First-principles data

Calculations on ScYSe2 in P4/mmm with r²SCAN+rVV10 yield a mean atomic volume of 22.1 Å^3/atom.
Calculations on Li12K2Te7 in P-3 with r2SCAN yield an EFG tensor eigenvalue V_zz for K of -0.84 ×10²¹ V/m², a η_Q(K) of 0.00, a magnitude of the K quadrupole coupling constant of 1.23 MHz and a highest zero-field quadrupole resonance frequency of the K nuclei of 0.613 MHz.
With r²SCAN+rVV10, we obtain for a-Al–Si–B–Mg–O–N (17.5 at.% Al, 10.4 at.% Si, 7.2 at.% B, 4.8 at.% Mg, 55.3 at.% O and 4.8 at.% N) (remark: a learned potential made the glass) an electronic dielectric constant of 2.63 and a static dielectric constant ε_0 of 6.79.
Calculations on P in place of Ge or Si at the interface of C49-TiSi2(010) on Si0.5Ge0.5(001) (1.62×10¹⁴ per cm²) with r2SCAN (remark: the reference site may not be converged; an idealized interface; this method failed its lab check) yield a segregation energy from bulk Si0.5Ge0.5 of -1.77 eV, a ΔE_seg from C49-TiSi2 of -1.08 eV and a difference in impurity formation energy, bulk C49-TiSi2 minus bulk Si0.5Ge0.5 of -0.70 eV.
With MACE-MPA-0 (machine-learned potential), we obtain for TaPt in Pmma (+2% uniaxial strain along [001]) (remark: without LO-TO splitting) an ω_max(Γ) of 140 1/cm.
Calculations on oxygen-site phosphorus (P_O) in beta-gallia in C2/m (most favourable growth environment for this defect, position 4i, (x, y, z) = (0.5, 0, 0.76)) with r²SCAN with HSE06 band edges (remark: further charges may be stable) yield a defect formation energy at the valence band maximum (q = 0) of 3.80 eV and a defect formation energy at the valence band maximum (q = -1) of 7.71 eV.
Calculations on Zr on Tb's site in Sr2TbAlSe5 in Cmc21 with HSE06 (remark: further charges may be stable; 4f levels left out) yield a (1+/0) defect level above the top of the valence band of 1.95 eV and a donor ionization energy (1+/0) of 0.51 eV.
Calculations on magnesium-site aluminum (Al_Mg) in TiMg3BaN4 in Cm (Wyck. 2a, frac. coords. 0.65 0 0.83) with r²SCAN with HSE06 band edges (remark: further charges may be stable) yield an E_ZPL (hole capture, initial charge 0) of 3.02 eV.
Calculations on CuTiHf in I4mm with r2SCAN yield a CIELAB lightness L* of 81, a colour parameter a* of -1, a b* coordinate in CIELAB colour space of 0.00 and a CIE 1976 a,b chroma of 1.
With r²SCAN+rVV10 with HSE06 band edges, we obtain for I on Te's site in BiGeTe3 in P-31m a ZPL energy for electron capture by the 0 charge state of 0.39 eV, a structural relaxation energy after a defect of charge 0 captures an electron of 0.52 eV, a mean phonon energy of the q → q − 1 electron-capture transition with q = 0 of 9 meV, a Huang–Rhys factor S (lower bound, electron capture, q = 0) of 56.4 and a configuration-coordinate crossing-point barrier for electron capture by the 0 charge state of 0.01 eV.
With PBEsol, we obtain for BiBaNa in F-43m a mean atomic volume of 41.7 Å^3/atom. In the lab, BiBaNa (P-62m) shows a volume of 36.16 Å³/atom (diffraction).
Calculations on AlGa5Sb3As3 in P3m1 with PET-OMAD-S (machine-learned potential) yield a C44 of 27.13 GPa, a ν_H of 0.268, a Vickers hardness predicted by an empirical model of 4.484 GPa, a speed of sound (longitudinal, polycrystalline) of 4.244 km/s, a transverse sound velocity v_t of the polycrystalline aggregate of 2.389 km/s and a Debye temperature from elastic constants of 268.2 K.
With r2SCAN, we obtain for La4N2S3 in Pnnm (evaluated at temperature T = 600 K) a median v_g (heat carriers, lowest-κ direction) of 1.4 km/s and a median lifetime of the phonons responsible for heat conduction along the hardest heat-flow direction of 5.1 ps.
Calculations on LiNH3I in Cmc21 with r²SCAN+rVV10 yield a magnitude of the N quadrupole coupling constant of 3.59 MHz, a highest zero-field quadrupole resonance frequency of the N nuclei of 2.71 MHz, an EFG tensor eigenvalue V_zz for I of -4.11 ×10²¹ V/m², a η_Q(I) of 0.46, a magnitude of the I quadrupole coupling constant of 68.4 MHz and a highest zero-field quadrupole resonance frequency of the I nuclei of 19.7 MHz.
Calculations on W2Mo2Mn3 in P6/mmm with PBEsol+DMFT at 600 K with a fixed double counting yield a minimum of the magnetic-ion character at the VBM and at the CBM (DMFT, 0 if gapless or if the gap is set by a wide band) of 0.00 %.
Calculations on TcLaSrN4 in P21/m with r2SCAN yield a conduction-band effective mass of 1.40 m_0.